Simulation summary

- AlCuMgCa [C2/m]: r²SCAN formation energy per atom -0.19 eV/atom
- LiO2 [R-3m]: r²SCAN formation energy per atom -0.99 eV/atom
- V2Cr3TlS8 [Cm]: r²SCAN formation energy per atom -1.08 eV/atom
- SrMgAuSn2 [I-4m2]: r²SCAN formation energy per atom -0.56 eV/atom
- GaInCr4 [P4/nmm]: r²SCAN (remark: doubtful) formation energy per atom 0.16 eV/atom
- CuY3 [P4/mmm]: r²SCAN formation energy per atom -0.08 eV/atom
- Bi5AgTe2 [R3m]: r2SCAN+rVV10 formation energy per atom -0.07 eV/atom
- zinc-blende GaN [F-43m]: MS2 formation energy per atom -0.48 eV/atom; vs observed: GaN (P63mc): formation enthalpy -130 kJ/mol (a quantity whose measured values have been debated)
- V2Hf2SiGe [Cmcm]: DFT-LDA (remark: doubtful: it includes the strain energy of another functional's geometry) formation energy per atom -0.70 eV/atom
- IrNb2Ta [P42/mmc]: r²SCAN formation energy per atom -0.51 eV/atom
- Dy2Eu3Si3 [I4/mcm]: r²SCAN formation energy per atom -0.65 eV/atom
- Ca2IrCu3 [R-3m]: r²SCAN formation energy per atom -0.27 eV/atom